Co2VGa (Fm-3m): theory against experiment

Lattice constant a: measured: 5.779 Å (Heusler); 5.786 Å (L2_1); 5.782 Å (diffraction); 5.783 Å (L2_1 cubic full Heusler, 300 K, powder XRD) | calculated: vdW-DF3-opt2 5.719 Å; PBE 5.762 Å; revPBE 5.797 Å; r²SCAN 5.718 Å; PBEsol 5.684 Å; B3LYP 5.805 Å; HSE06+D3 5.669 Å; LAK 5.844 Å; LDA 5.624 Å; HSE06 5.835 Å; PBE0 5.767 Å; r2SCAN+D4 5.702 Å; rev-vdW-DF2 5.726 Å; rVV10 5.788 Å
Formation energy: measured: -113.6 kJ/mol, or -0.2943 eV/atom (formation enthalpy, powder, 298 K, high-temperature direct synthesis calorimetry) | calculated: MACE-MPA-0 (a learned potential that was trained on PBE), at its own relaxed structure and not DFT's -0.303 eV/atom; PBE -0.305 eV/atom; r2SCAN+D4 -0.335 eV/atom; PBE+D3 -0.344 eV/atom; PET-OMat-S (machine-learned potential) -0.311 eV/atom; r2SCAN+D3 -0.339 eV/atom; PBEsol -0.337 eV/atom; revPBE -0.29 eV/atom; r2SCAN+rVV10 -0.332 eV/atom; BEEF-vdW -0.274 eV/atom; optB86b-vdW -0.309 eV/atom; PET-OMATPES (a learned potential that was trained on r2SCAN), at its own relaxed structure and not DFT's -0.331 eV/atom; LDA -0.351 eV/atom; r²SCAN -0.318 eV/atom
Volume: measured: 12.08 Å³/atom (diffraction) | calculated: rev-vdW-DF2 11.73 Å³/atom; PET-OMATPES (a learned potential that was trained on r2SCAN), at its own relaxed structure and not DFT's 11.71 Å³/atom; PET-OMat-S (machine-learned potential) 11.96 Å³/atom; PBEsol 11.48 Å³/atom; r2SCAN+D4 11.59 Å³/atom; HSE06 12.42 Å³/atom; PBE 11.96 Å³/atom; optB88-vdW 11.89 Å³/atom; r2SCANh 11.73 Å³/atom; r2SCAN+D3 11.51 Å³/atom; LDA 11.12 Å³/atom; r²SCAN 11.69 Å³/atom; OFR2 11.52 Å³/atom; PBE0 11.99 Å³/atom
Net moment: measured: 0.48 μB (saturation moment per atom, L2_1 Heusler); 0.487 μB (saturation moment per atom, at 4.2 or 5 K); 0.4825 μB (saturation moment per atom, L2_1 cubic full Heusler, 0 K, vibrating sample magnetometry); 0.5 μB (saturation moment per atom, 2 K, vibrating sample magnetometry) | calculated: r²SCAN 0.5 μB/atom; r2SCAN+rVV10 0.5 μB/atom; rVV10 0.5 μB/atom; RPBE 0.5 μB/atom; HSE06 0.265 μB/atom; r2SCAN+D3 0.5 μB/atom; BEEF-vdW 0.5 μB/atom; PBEsol+SOC 0.498 μB/atom; optB88-vdW 0.5 μB/atom; PBE0 0.5 μB/atom; MS2 0.5 μB/atom; PBE 0.5 μB/atom; PBEsol 0.499 μB/atom; LDA 0.484 μB/atom